Computed values

r²SCANh run on C15 HfV2 [Fd-3m] finished: Debye temperature (Θ_D) = 330 K [expt.: Debye temperature = 187 K (Laves phase, calorimetric)]
PBE0 run on orthorhombic perovskite NGO finished: Debye temperature (Θ_D) = 508 K [expt.: Debye temperature = 514.2 K (77 K, from elastic constants, ultrasonic elastic constants)]